DFT results

crystal & symmetry & case & theory & remark & result & experiment \\
\hline
WMoSeS3 & P3m1 & at 600 K & r2SCAN+rVV10 & - & cubic anharmonicity of the forces at classical thermal amplitudes as a percentage of the harmonic term 16; 100 × τ$_{4ph}$⁻¹/τ$_{total}$⁻¹ for heat-carrying modes 7; Wigner coherence term as a percentage of total κ$_L$ 0.00 & - \\
Cr$_3$Sb(PO$_4$)$_4$ & Pm, No. 6 & - & r2SCAN+U & - & ratio of bulk modulus to shear modulus 1.71; longitudinal sound velocity 5.41 km/s; sound velocity v$_T$ (shear mode) 3.10 km/s; Debye velocity 3.44 km/s; characteristic Debye temperature Θ 454 K; minimum lattice thermal conductivity 1.3 W/m·K & - \\
TaFeCo$_2$ & P4/mmm, No. 123 & - & DFT (r2SCAN) & metallic, and in good metals electrons carry most of the heat & ratio of bulk modulus to shear modulus 2.56; longitudinal sound velocity 5.44 km/s; sound velocity v$_T$ (shear mode) 2.76 km/s; Debye velocity 3.09 km/s; characteristic Debye temperature Θ 400 K; minimum lattice thermal conductivity 1.2 W/m·K & - \\
K2ZrO3 & Pnma & - & r2SCAN with the gap of HSE06, with independent particles & - & imaginary refractive index k of the film at 365 nm 0.00; refractive index n of the film at 365 nm 1.81 & - \\
RbCeBeSe$_3$ & P2$_1$/m, No. 11 & - & r2SCAN+rVV10 & - & effective density of states in the valence band at 300 K 1.8e+21 cm⁻³; splitting between the top valence band and the next same-spin band 0.00 eV; magnitude of the VBM offset between spin channels 1.54 eV & - \\
CsRuH$_2$F$_8$ & C2/m, No. 12 & - & DFT (r2SCAN) & - & n-type DOS effective mass 26 m_e; effective density of states in the conduction band at 300 K 3.3e+21 cm⁻³; energy of the next same-spin conduction band above the lowest conduction band 0.02 eV; DOS effective mass m*$_{DOS}$ (holes) 26 m_e; effective density of states in the valence band at 300 K 3.4e+21 cm⁻³; splitting between the top valence band and the next same-spin band 0.05 eV & - \\
Sr$_4$PdIr$_2$O$_9$ & P1, No. 1 & - & DFT (r2SCAN) & - & mean atoms-in-molecules (AIM) charge on Sr 1.63 e; mean atoms-in-molecules (AIM) charge on Pd 0.74 e; mean atoms-in-molecules (AIM) charge on Ir 1.62 e; mean atoms-in-molecules (AIM) charge on O -1.16 e & - \\
RuWO$_5$ & I4mm, No. 107 & - & DFT (r2SCAN) & doubtful & softest optical mode frequency at q = 0 (negative if unstable) -162.9 1/cm & - \\
CaSiP2 & P41212 & Pd on Si's site & r2SCAN, against HSE06's band edges & - & donor ionization energy ΔE$_D$ from the conduction band edge 1.23 eV; acceptor energy level E$_A$ measured from the top of the valence band 0.81 eV; depth of the defect's deepest level from the nearer band edge 0.81 eV & - \\
Ba5Sb2OSe & P4/mmm & - & hybrid DFT (HSE06) & - & calculated direct band gap 1.160 eV & - \\
cubic Si(110) with a cubic Rb$_3$AuO(110) overlayer & - & - & r2SCAN+rVV10 & - & interfacial work of separation 0.597 J/m²; smallest cross-interface atomic separation 3.57 angstrom & - \\
Na$_6$Mn$_3$Cl$_{14}$ & P3, No. 143 & - & r2SCAN+U+rVV10 & - & E$_{hull}$ 43 meV/atom; D$_{calc}$ 2.33 g/cm³ & - \\
Ba$_2$CdRuO$_6$ & C2/m, No. 12 & - & PBEsol+DMFT at 600 K & - & magnetic-ion character at the poorer band edge in DMFT, set to 0 if gapless or if a wide band determines the gap 0.00 % & - \\
Ti$_2$Te & I4/mmm, No. 139 & - & DFT (r2SCAN) & - & imaginary part of the interband dielectric function at 0.5 eV 26; imaginary part of the interband dielectric function at 0.75 eV 20; imaginary part of the interband dielectric function at 1 eV 16; imaginary part of the interband dielectric function at 1.25 eV 22; imaginary part of the interband dielectric function at 1.5 eV 24; imaginary part of the interband dielectric function at 2 eV 23 & - \\
TaSnSSe$_3$ & P3m1, No. 156 & - & hybrid DFT (HSE06) & doubtful: it includes the strain energy of another functional's geometry & formation energy per atom -0.46 eV/atom & - \\
ThTa$_2$O$_7$ & Imma, No. 74 & - & r2SCAN+rVV10 & - & elastic shear modulus 104 GPa; Young's modulus 257 GPa & - \\
VRhSn & F-43m & - & DFT (r2SCAN) & - & minimum Rh–Sn interatomic distance 2.60 angstrom; minimum V–Rh interatomic distance 2.60 angstrom & - \\
Y$_2$Ir$_2$Si$_2$C & C2/m, No. 12 & - & DFT (r2SCAN) & - & unscreened intraband plasma energy 3.17 eV; minimum principal-axis bare plasma energy ħω_p,min 2.46 eV; position of the lowest plasmon resonance 17.29 eV; solar absorptance at zero transmittance 52 %; visible light transmittance of a 10 nm film 37 %; energy width ΔE of the hyperbolic window 0.00 eV & - \\
ThNF & R$\bar{3}$m, No. 166 & (0001) plane strained biaxially by +2.25% & hybrid DFT (HSE06) & - & softest optical mode frequency at q = 0 (negative if unstable) 97.00 1/cm & - \\
Sr$_2$Pd$_3$AgSb$_4$ & P$\bar{4}$m2, No. 115 & - & DFT (r2SCAN) & - & minimum Pd–Sb interatomic distance 2.64 angstrom; minimum Ag–Sb interatomic distance 2.77 angstrom; minimum Sr–Sb interatomic distance 3.52 angstrom & - \\
Pd$_3$PtNi$_6$ & Pm, No. 6 & ordered, space group Pm, 18% unlike pairs & HISS & - & density of electronic states g(E) within roughly 0.4 eV on either side of the Fermi level 0.280 states/eV per atom; spin polarization ratio near the Fermi energy -26.76 %; largest on-site spin moment 1.370 Bohr magnetons & - \\
ZnWO4 & P2/c & - & AM05 & - & calculated direct band gap 2.842 eV & - \\
Zr3Co8Cu & R3m & - & PBEsol+DMFT at 600 K with a fixed double counting & - & magnetic-ion character at the poorer band edge in DMFT, set to 0 if gapless or if a wide band determines the gap 0.00 % & - \\
Mg$_3$N$_2$ & P6$_3$/mmc, No. 194 & ISPIN = 1 & DFT (r2SCAN) & - & calculated E$_g$ 1.94 eV & Mg3N2 (Ia-3): band gap 2.8 eV \\